Reported measurements

According to lab measurements, BaBe2Si2O7 (Pmn21, Z = 2, diffraction) has a unit-cell volume of 268 Å³.

In the laboratory, CdCr2Se4 (spinel, Fd-3m, 56 atoms per cell) shows a unit-cell volume of 1232 Å³.

In the laboratory, LuPt2In (Fm-3m, Z = 4, polycrystal, 295 K, powder X-ray diffraction) shows a unit-cell volume of 293.9 Å³.

According to lab measurements, H6C4S2O3 (P21/c, 60 atoms per cell, 150 K, diffraction) has a unit-cell volume of 694.6 Å³.

According to lab measurements, Na5Al3F14 (chiolite, P4/mnc, Z = 2, single crystal, 298 K, X-ray diffraction) has a unit-cell volume of 511.7 Å³.

In the laboratory, CeBRh3 (Pm-3m, 5 atoms per cell, diffraction) shows a unit-cell volume of 72.83 Å³.

In the laboratory, ScNi2Si2 (tetragonal, I4/mmm, Z = 2) shows a unit-cell volume of 138.8 Å³.

According to lab measurements, InAs (zincblende, F-43m, Z = 4, 293 K) has a unit-cell volume of 220.3 Å³.

In the laboratory, Na2Al2Si3H4O12 (Fdd2, 184 atoms per cell, 293 K, diffraction) shows a unit-cell volume of 2260 Å³.

According to lab measurements, FePO4 (P3121, 18 atoms per cell, diffraction) has a unit-cell volume of 250.9 Å³.

In the laboratory, Hg (A10, rhombohedral, R-3m, hexagonal axes, 3 atoms per cell, 5 K) shows a unit-cell volume of 68.97 Å³.

According to lab measurements, NbN (δ (NbN II), hexagonal, P63/mmc, 4 atoms per cell, X-ray powder diffraction) has a unit-cell volume of 42.23 Å³.

According to lab measurements, C5H7O3N3 (P21/c, 72 atoms per cell, 90 K, diffraction) has a unit-cell volume of 678.2 Å³.

According to lab measurements, C30H15IN9 (P1, Z = 1, 293 K, diffraction) has a unit-cell volume of 686.4 Å³.

In the laboratory, C6H6O2N3Cl (Pc, Z = 2, 293 K, diffraction) shows a unit-cell volume of 385.9 Å³.

According to lab measurements, Ga(IO3)3 (P63, 26 atoms per cell, 290 K, X-ray structure refinement) has a unit-cell volume of 378.5 Å³.

According to lab measurements, PbZrO3 (orthorhombic antiferroelectric perovskite, Pbam, Z = 8, 300 K, Pbam setting, powder XRD) has a unit-cell volume of 570.6 Å³.

In the laboratory, Lu2Fe17 (Th2Ni17 type, P63/mmc, Z = 2) shows a unit-cell volume of 503.5 Å³.

According to lab measurements, C8H8CdN4S2 (C2/c, 92 atoms per cell, 150 K, diffraction) has a unit-cell volume of 1121 Å³.

According to lab measurements, HfNiSn (half-Heusler, MgAgAs type, F-43m, 12 atoms per cell) has a unit-cell volume of 224.8 Å³.

In the laboratory, KFe2S3 (Cmcm, 24 atoms per cell, diffraction) shows a unit-cell volume of 541.5 Å³.

In the laboratory, CuI (sphalerite, F-43m, 8 atoms per cell, 298 K) shows a unit-cell volume of 220.6 Å³.

In the laboratory, La(OH)3 (hexagonal, P63/m, Z = 2) shows a unit-cell volume of 142.4 Å³.

According to lab measurements, Sr2YCoCu2O7 (Ima2, Z = 4, diffraction) has a unit-cell volume of 672.3 Å³.

According to lab measurements, Sr2NF (Fd-3m, Z = 16, single crystal, single-crystal X-ray diffraction) has a unit-cell volume of 1248 Å³.

In the laboratory, SnS16I4 (Fdd2, 168 atoms per cell, diffraction) shows a unit-cell volume of 5172 Å³.

In the laboratory, CO (α, P213, 8 atoms per cell) shows a unit-cell volume of 180.1 Å³.

In the laboratory, Cs3B3Se10 (P-1, Z = 2, diffraction) shows a unit-cell volume of 918.6 Å³.

According to lab measurements, Ba3MgTa2O9 (1:2 ordered hexagonal perovskite, P-3m1, 15 atoms per cell) has a unit-cell volume of 204.8 Å³.

According to lab measurements, Li2Se (Fm-3m, Z = 4, 295 K) has a unit-cell volume of 217.8 Å³.

According to lab measurements, CsLiB12H12 (Pna21, 104 atoms per cell, 300 K, diffraction) has a unit-cell volume of 1086 Å³.

In the laboratory, LuCo3 (PuNi3 type, R-3m, hexagonal axes, 36 atoms per cell, X-ray diffraction) shows a unit-cell volume of 512.5 Å³.